{"formula": "Cs2ZnAgC5S5N5 (Pmn21, 38 atoms per cell, 293 K, diffraction)", "source": "lab-measured", "cell volume V [Å³]": 857}
{"formula": "AgGaSe2 (I-42d, Z = 4)", "source": "lab-measured", "cell volume V [Å³]": 390}
{"formula": "Y3Sb4Au3 (I-43d, Z = 4, diffraction)", "source": "lab-measured", "cell volume V [Å³]": 946}
{"formula": "MnV (Pm-3m, 2 atoms per cell, diffraction)", "source": "lab-measured", "cell volume V [Å³]": 24}
{"formula": "AgYb (CsCl type, Pm-3m, Z = 1, 298 K)", "source": "lab-measured", "cell volume V [Å³]": 50}
{"formula": "K3InCl6 (P21/c, 40 atoms per cell, 295 K, diffraction)", "source": "lab-measured", "cell volume V [Å³]": 1110}
{"formula": "C9H13ClN (P-1, Z = 2, 150 K, diffraction)", "source": "lab-measured", "cell volume V [Å³]": 455}
{"formula": "La (hexagonal, P63/mmc, 4 atoms per cell)", "source": "lab-measured", "cell volume V [Å³]": 150}
{"formula": "V2CdP2O10 (P21/c, Z = 4, diffraction)", "source": "lab-measured", "cell volume V [Å³]": 709}
{"formula": "CeNi5 (CaCu5 type, P6/mmm, Z = 1)", "source": "lab-measured", "cell volume V [Å³]": 83}
{"formula": "Ti5Si3 (D8_8, P63/mcm, Z = 2)", "source": "lab-measured", "cell volume V [Å³]": 248}
{"formula": "Gd4Au2O9 (Pbcn, Z = 4, diffraction)", "source": "lab-measured", "cell volume V [Å³]": 870}